Formula; Space group; System; experiment; Method; Atomic volume [Å^3/atom]
tetragonal Ca2MgInO; P4/mmm, no. 123; -; -; LDA; 19
Nb2CSb2; R-3m; -; -; r2SCAN+rVV10; 20
tetragonal Hf2NiCu3; P4mm, no. 99; -; -; r²SCAN; 15
hexagonal RbZr2N3; P6_3/mmc, no. 194; spin polarization neglected; -; r²SCAN; 15
LaNbNi10; Pmmm; -; -; r²SCAN; 13
orthorhombic Sc3Mn2Si3; Cmcm, no. 63; -; -; r²SCAN; 17
CaRu(PO4)2; C2/m; -; -; r²SCAN; 12
monoclinic ordered PbS0.2Se0.8; C2/m, no. 12; -; -; PBEsol; 28
cubic TiOsAl2; F-43m, no. 216; -; -; r²SCAN; 14
tetragonal Ca2CuZn4Ga3; P-4m2, no. 115; -; -; r²SCAN; 18
tetragonal Ga5NAs4; I-4, no. 82; -; -; HSE06; 20
trigonal Cr6S; P-31m, no. 162; -; -; BLYP; 13
Zn3In2S6; P3m1; -; volume 22.29 Å³/atom (diffraction); LDA; 20
GaMoO4F; P4/nmm; -; -; SevenNet-l3i5+D3(BJ) (machine-learned potential); 13
rhombohedral Nb6CN5; R32, no. 155; -; -; PET-OMat-S (machine-learned potential); 11
orthorhombic MoAgNi2; Pmm2, no. 25; -; -; r²SCAN; 13